Simulation summary

Crystal; Symmetry; Method; Remark; Result; experiment
ScRuIn₅; P4/mmm, no. 123; r2SCAN meta-GGA; -; "energy above the convex hull 24 meV per atom; cohesion energy 3.50 eV/atom; DOS at EF 0.42 per eV per atom; Sommerfeld parameter γ from the bare DOS at EF 6.86 mJ/(mol K²); crystallographic density Dx 7.82 g/cc"; -
ordered Zr₂Te₂.₅Se₀.₅; C2/m, no. 12; r²SCAN+rVV10; -; "energy above the convex hull 77 meV per atom; cohesion energy 5.02 eV/atom; DOS at EF 0.32 per eV per atom; Sommerfeld parameter γ from the bare DOS at EF 3.70 mJ/(mol K²); crystallographic density Dx 6.61 g/cc; formation energy E_f calculated with spin–orbit coupling (SOC) -1.097 eV/atom"; -
Zr₆VZn₅; Cmmm, no. 65; r2SCAN meta-GGA; -; "energy above the convex hull 9 meV per atom; cohesion energy 4.11 eV/atom; DOS at EF 0.56 per eV per atom; Sommerfeld parameter γ from the bare DOS at EF 15.8 mJ/(mol K²); crystallographic density Dx 6.90 g/cc"; -
Mg3Au2Ga2; Cmmm; r2SCAN meta-GGA; -; "energy above the convex hull 90 meV per atom; cohesion energy 2.86 eV/atom; DOS at EF 0.30 per eV per atom; Sommerfeld parameter γ from the bare DOS at EF 4.90 mJ/(mol K²); crystallographic density Dx 8.05 g/cc; formation energy E_f calculated with spin–orbit coupling (SOC) -0.339 eV/atom"; -
ScZrCoSi₂; C2/m, no. 12; r2SCAN meta-GGA; -; "energy above the convex hull 0.0 meV per atom; cohesion energy 5.62 eV/atom; DOS at EF 0.43 per eV per atom; Sommerfeld parameter γ from the bare DOS at EF 5.10 mJ/(mol K²); crystallographic density Dx 5.25 g/cc"; -
LiY4Ru3; P4/mmm; r2SCAN meta-GGA; -; "energy above the convex hull 0.0 meV per atom; cohesion energy 4.91 eV/atom; DOS at EF 0.40 per eV per atom; Sommerfeld parameter γ from the bare DOS at EF 7.52 mJ/(mol K²); crystallographic density Dx 6.81 g/cc"; -
Sr4Zn3Ga; Pmm2; r2SCAN meta-GGA; -; "energy above the convex hull 14 meV per atom; cohesion energy 2.07 eV/atom; DOS at EF 0.70 per eV per atom; Sommerfeld parameter γ from the bare DOS at EF 13.28 mJ/(mol K²); crystallographic density Dx 4.10 g/cc"; -
Mg5InGa6; Immm; r2SCAN meta-GGA; -; "energy above the convex hull 76 meV per atom; cohesion energy 2.42 eV/atom; DOS at EF 0.34 per eV per atom; Sommerfeld parameter γ from the bare DOS at EF 9.7 mJ/(mol K²); crystallographic density Dx 4.77 g/cc"; -
L12 hafnium trialuminide (HfAl3); Pm-3m, no. 221; r2SCAN meta-GGA; -; "energy above the convex hull 30 meV per atom; cohesion energy 4.69 eV/atom; DOS at EF 0.41 per eV per atom; Sommerfeld parameter γ from the bare DOS at EF 3.80 mJ/(mol K²); crystallographic density Dx 6.43 g/cc; formation energy E_f calculated with spin–orbit coupling (SOC) -0.408 eV/atom"; HfAl3 (I4/mmm): density = 6.31 g/cm³ (X-ray), formation enthalpy = -148 kJ/mol (at 300 K, by direct drop calorimetry)
TlCu2Se2; I4/mmm; r2SCAN meta-GGA; -; "energy above the convex hull 0.0 meV per atom; cohesion energy 3.30 eV/atom; DOS at EF 0.44 per eV per atom; Sommerfeld parameter γ from the bare DOS at EF 5.20 mJ/(mol K²); crystallographic density Dx 7.64 g/cc; formation energy E_f calculated with spin–orbit coupling (SOC) -0.290 eV/atom"; formation enthalpy = -118.6 kJ/mol (298 K, EMF of cells with a Cu+ solid electrolyte)
MnCoZn₂; I4/mmm, no. 139; r2SCAN meta-GGA; -; "energy above the convex hull 10 meV per atom; cohesion energy 2.85 eV/atom; DOS at EF 0.32 per eV per atom; Sommerfeld parameter γ from the bare DOS at EF 3.00 mJ/(mol K²); crystallographic density Dx 7.92 g/cc"; -
Li₂CuNpS₄; P2/m, no. 10; r2SCAN meta-GGA; -; "energy above the convex hull 90 meV per atom; cohesion energy 4.17 eV/atom; DOS at EF 0.18 per eV per atom; Sommerfeld parameter γ from the bare DOS at EF 3.44 mJ/(mol K²); crystallographic density Dx 4.99 g/cc; formation energy E_f calculated with spin–orbit coupling (SOC) -1.268 eV/atom"; -
Ca2Pd2Ga; C2/c; r2SCAN meta-GGA; -; "energy above the convex hull 0.0 meV per atom; cohesion energy 3.84 eV/atom; DOS at EF 0.23 per eV per atom; Sommerfeld parameter γ from the bare DOS at EF 2.75 mJ/(mol K²); crystallographic density Dx 5.65 g/cc"; -
Ag3MnF8; R-3; r²SCAN+U; -; "energy above the convex hull 0.0 meV per atom; DOS at EF 0.41 per eV per atom; Sommerfeld parameter γ from the bare DOS at EF 11.5 mJ/(mol K²); crystallographic density Dx 5.45 g/cc"; -
La₃NiGa₃; C2/m, no. 12; r2SCAN meta-GGA; -; "energy above the convex hull 58 meV per atom; cohesion energy 4.17 eV/atom; DOS at EF 0.77 per eV per atom; Sommerfeld parameter γ from the bare DOS at EF 12.74 mJ/(mol K²); crystallographic density Dx 6.58 g/cc"; -
LaIrPtGe2; P4/nmm; r2SCAN meta-GGA; -; "energy above the convex hull 0.0 meV per atom; cohesion energy 5.88 eV/atom; DOS at EF 0.35 per eV per atom; Sommerfeld parameter γ from the bare DOS at EF 4.05 mJ/(mol K²); crystallographic density Dx 11.75 g/cc; formation energy E_f calculated with spin–orbit coupling (SOC) -0.968 eV/atom"; -
MnPd₃Sb; P4/mmm, no. 123; r2SCAN meta-GGA; -; "energy above the convex hull 88 meV per atom; cohesion energy 4.01 eV/atom; DOS at EF 0.63 per eV per atom; Sommerfeld parameter γ from the bare DOS at EF 7.50 mJ/(mol K²); crystallographic density Dx 9.90 g/cc; formation energy E_f calculated with spin–orbit coupling (SOC) -0.392 eV/atom"; -
Nb₅Ni₄As₄; I4/m, no. 87; r2SCAN meta-GGA; -; "energy above the convex hull 0.0 meV per atom; cohesion energy 5.38 eV/atom; DOS at EF 0.48 per eV per atom; Sommerfeld parameter γ from the bare DOS at EF 14.6 mJ/(mol K²); crystallographic density Dx 8.81 g/cc"; -
PrCm₅N₆; C2/m, no. 12; r2SCAN meta-GGA; 4f levels left out; "energy above the convex hull 7 meV per atom; DOS at EF 0.10 per eV per atom; Sommerfeld parameter γ from the bare DOS at EF 0.28 ×10⁻⁴ k_B/K per atom; crystallographic density Dx 12.43 g/cc; total magnetic moment μ_tot excluding 4f electrons 34.94 μB per formula unit"; -
La₂RhPdAs₂O₂; P-4m2, no. 115; r2SCAN meta-GGA; -; "energy above the convex hull 16 meV per atom; cohesion energy 5.70 eV/atom; DOS at EF 0.40 per eV per atom; Sommerfeld parameter γ from the bare DOS at EF 7.52 mJ/(mol K²); crystallographic density Dx 7.48 g/cc"; -
InTi4S8; R-3m; r2SCAN meta-GGA; -; "energy above the convex hull 13 meV per atom; cohesion energy 4.87 eV/atom; DOS at EF 0.32 per eV per atom; Sommerfeld parameter γ from the bare DOS at EF 9.9 mJ/(mol K²); crystallographic density Dx 3.36 g/cc"; -
Zr₆FeBi₂; P-62m, no. 189; r2SCAN meta-GGA; -; "energy above the convex hull 0.0 meV per atom; cohesion energy 5.16 eV/atom; DOS at EF 0.63 per eV per atom; Sommerfeld parameter γ from the bare DOS at EF 13.23 mJ/(mol K²); crystallographic density Dx 8.44 g/cc; formation energy E_f calculated with spin–orbit coupling (SOC) -0.315 eV/atom"; -
La₄IrSi; P2₁/m, no. 11; r2SCAN meta-GGA; -; "energy above the convex hull 80 meV per atom; cohesion energy 5.18 eV/atom; DOS at EF 0.94 per eV per atom; Sommerfeld parameter γ from the bare DOS at EF 13.32 mJ/(mol K²); crystallographic density Dx 7.05 g/cc; formation energy E_f calculated with spin–orbit coupling (SOC) -0.586 eV/atom"; -
SrNiSi; P2₁3, no. 198; r2SCAN meta-GGA; -; "energy above the convex hull 0.0 meV per atom; cohesion energy 4.26 eV/atom; DOS at EF 0.20 per eV per atom; Sommerfeld parameter γ from the bare DOS at EF 1.38 mJ/(mol K²); crystallographic density Dx 4.66 g/cc"; -